DFT results

Q: What does r2SCAN with HSE06 band edges give for the N$_{O}$ defect in Y$_3$InO$_6$ (R$\bar{3}$) (site 18f at 0.03 0.21 0.4, in the growth that favours it most)?
A: The formation energy with Fermi level at valence band top (charge +2) is 0.60 eV, the formation energy with Fermi level at valence band top (charge +1) is 2.13 eV, the formation energy with Fermi level at valence band top (charge 0) is 3.37 eV and the formation energy with Fermi level at valence band top (charge -1) is 5.65 eV.

Task: estimate the r2SCAN result for CaPu(PO4)2 (C2/m).
Answer: electron density of states mass 20 m_e, effective density of conduction states at 300 K 2.3e+21 per cm³, distance to the next conduction band of its spin 0.51 eV, distance to the conduction bottom of the other spin 0.93 eV, hole mass 8.1 m_e and hole density of states mass 5.8 m_e

Q: What does r2SCAN give for BaAuGe (P2$_1$3)?
A: The absorption of a small sphere in water (400 to 700 nm) is 15 μm²/μm³ and the absorption of a small sphere in water (700 to 1350 nm) is 7.7 μm²/μm³.

Task: estimate the r2SCAN result for Ca$_2$Ni$_3$PdSn$_4$ (P$\bar{4}$m2).
Answer: calculated band gap 0.00 eV

Task: estimate the r2SCAN+U result for NiPtO$_2$ (R$\bar{3}$m).
Answer: permittivity at 633 nm (ε1) -3.7 and permittivity at 633 nm (ε2) 5.7

Task: estimate the MACE-MPA-0 (machine-learned potential) result for WCrIr$_6$ (P4/mmm).
Answer: formation energy -0.27 eV per atom

Q: What does HSE06 give for the F$_{O}$ defect in C$_{16}$H$_6$O$_8$Pb$_2$ (C2/m) (site 8j at 0.2 0.19 0.79) (remark: further charges may be stable)?
A: The transition level above valence band (+1/-1) is 2.50 eV and the transition level below conduction band (+1/-1) is 0.75 eV.

Q: What does r2SCAN give for Al$_4$C$_2$SeS (I$\bar{4}$) (at 300 K)?
A: The median free path (heat carriers) is 160 nm, the median speed (heat carriers) is 4.0 km/s and the median lifetime (heat carriers) is 36 ps.

Q: What does HSE06 with spin–orbit coupling give for p-type conduction in MoS$_2$ (moly disulfide) (P$\bar{6}$m2)?
A: The Seebeck coefficient at 600 K (doping 1e+18 per cm³) is 580 μV/K, the Seebeck coefficient at 600 K (doping 1e+19 per cm³) is 383 μV/K, the Seebeck coefficient at 600 K (doping 1e+20 per cm³) is 196 μV/K and the Seebeck coefficient at 600 K (doping 1e+21 per cm³) is 84 μV/K.

Task: estimate the r2SCAN result for the Mössbauer signal from 119Sn nuclei in Pt$_2$SnGe$_2$ (C2/m).
Answer: isomer shift against CaSnO3 or SnO2 (Sn) 2.00 mm/s, quadrupole splitting (Sn) 1.95 mm/s, field gradient Vzz (Sn) -21.4 ×10²¹ V/m² and field gradient's asymmetry (Sn) 0.79

Q: What does PBEsol give for MnFe$_3$Co$_4$Ni$_8$ (Pmm2)?
A: The bulk modulus is 214 GPa.

Task: estimate the HSE06 result for Co(NH$_3$)$_6$(SeCN)Cl$_2$ (C2/m).
Answer: calculated least direct gap 4.28 eV and calculated band gap with spin-orbit coupling 4.17 eV

Task: estimate the MACE-MPA-0 (machine-learned potential) result for Mn$_3$Co$_2$Ge$_3$ (P6$_3$/mcm).
Answer: shear modulus (Hill average) 68.79 GPa, Young's modulus (Hill average) 172.3 GPa, elastic constant C11 241.4 GPa, elastic constant C12 90.42 GPa, elastic constant C13 34.40 GPa and elastic constant C33 246.8 GPa

Q: What does r2SCAN give for Eu(OH)F (C2/m)?
A: The electron density of states mass is 0.85 m_e, the effective density of conduction states at 300 K is 2e+19 per cm³, the distance to the next conduction band of its spin is 1.74 eV, the distance to the conduction bottom of the other spin is 0.02 eV, the hole density of states mass is 38 m_e and the effective density of valence states at 300 K is 6e+21 per cm³.

Q: What does r2SCAN give for Tm$_2$YSiO$_5$N (Cmc2$_1$) (remark: 4f moments left out)?
A: The net magnetic moment is 0.00 μB per atom.

Q: What does r2SCAN give for Ti3Pd2Al (Cmmm)?
A: The nearest neighbours (Pd–Al) is 2.74 Å and the nearest neighbours (Ti–Ti) is 2.74 Å.

Q: What does r2SCAN+rVV10 give for Gd$_2$H$_2$Br$_3$Cl (P3m1)?
A: The energy above hull is 0.0 meV/atom, the cohesive energy is 4.20 eV/atom and the density is 5.60 g/cm³.

Task: estimate the r2SCAN+rVV10 result for Cl substituting for S (site 5 of 5) in Pb2Sn2HgS5 (Cm) (1 in 15).
Answer: substitution energy -0.21 eV

Task: estimate the r2SCAN with HSE06 band edges result for the Bi$_{i}$ defect in Bi$_3$Al$_5$O$_{12}$ (Ia$\bar{3}$d) (in the growth that favours it most).
Answer: formation energy with Fermi level at valence band top (charge +3) 0.34 eV, formation energy with Fermi level at valence band top (charge +2) 3.62 eV, formation energy with Fermi level at valence band top (charge +1) 6.05 eV, formation energy with Fermi level at valence band top (charge 0) 9.15 eV and formation energy with Fermi level at valence band top (charge -1) 11.85 eV

Q: What does r2SCAN give for LaZnSn (P6$_3$/mmc)?
A: The states at the Fermi level is 0.65 per eV per atom.

Task: estimate the r2SCAN result for Cr$_3$NiN (P2$_1$/m).
Answer: field gradient Vzz (Ni) 2.21 ×10²¹ V/m², field gradient's asymmetry (Ni) 0.55, quadrupole coupling size (Ni) 8.67 MHz, highest NQR line (Ni) 4.55 MHz, field gradient Vzz (N) -0.65 ×10²¹ V/m² and field gradient's asymmetry (N) 0.93

Task: estimate the r2SCAN result for LiNp$_5$S$_8$ (P1).
Answer: energy above hull 23 meV/atom, cohesive energy 5.44 eV/atom, density 7.87 g/cm³ and formation energy with spin-orbit coupling -2.015 eV/atom

Q: What does r2SCAN give for FrBiO3 (R-3, rhombohedral)?
A: The distance to the next valence band is 0.00 eV.

Task: estimate the r2SCAN result for Ca$_2$ZnAsP (P2$_1$/m).
Answer: energy above hull 56 meV/atom, cohesive energy 3.48 eV/atom and density 3.62 g/cm³

Q: What does r2SCAN give for the ZrO$_2$/CoTl interface (remark: a learned potential made the glass; this method failed a lab check: effective work function on HfO₂)?
A: The effective work function is 4.061 eV.

Q: What does r2SCAN+rVV10 shifted to the HSE06 gap give for C$_6$H$_3$F$_3$ (C2/c)?
A: The refractive index at long wavelengths is 1.68, the electronic permittivity is 2.83, the refractive index at 589 nm is 1.72, the birefringence at long wavelengths is 0.355, the birefringence at 589 nm is 0.391 and the Abbe number is 26.

Q: What does r2SCAN with spin–orbit coupling give for electrons in LuVO4 (Cmcm)?
A: The Seebeck coefficient at 300 K (doping 1e+18 per cm³) is -540 μV/K, the Seebeck coefficient at 300 K (doping 1e+19 per cm³) is -344 μV/K, the Seebeck coefficient at 300 K (doping 1e+20 per cm³) is -161 μV/K and the Seebeck coefficient at 300 K (doping 1e+21 per cm³) is -46 μV/K.

Task: estimate the r2SCAN result for CuInTiSe$_3$ (Cmcm).
Answer: interband ε2 (0.5 eV) 16, interband ε2 (0.75 eV) 14, interband ε2 (1 eV) 14, interband ε2 (1.25 eV) 19, interband ε2 (1.5 eV) 17 and interband ε2 (2 eV) 13

Q: What does r2SCAN give for Sc$_2$CuAu$_2$ZnAl$_2$ (P$\bar{4}$m2)?
A: The states at the Fermi level is 0.21 per eV per atom.

Task: estimate the r2SCAN with HSE06 band edges result for the Sb$_{i}$ defect in Sb$_2$O$_3$ (antimony sesquioxide) (Pccn).
Answer: zero phonon line (hole capture at charge -3) 1.84 eV, relaxation energy (hole capture at charge -3) 0.65 eV, emission peak if radiative (hole capture at charge -3) 1.19 eV and emission width at 300 K (hole capture at charge -3) 0.47 eV

Task: estimate the r2SCAN result for Ca$_4$PtGa (C2/c).
Answer: mean Bader basin volume (Ca) 18.6 Å³, mean Bader basin volume (Pt) 43.4 Å³ and mean Bader basin volume (Ga) 60.3 Å³

Experimentally, V2O5 (Pmmn) has a smallest direct gap of 2.3 eV (powder, diffuse reflectance).
Task: estimate the HSE06 result for V$_2$O$_5$ (divanadium pentoxide) (P321).
Answer: calculated least direct gap 3.45 eV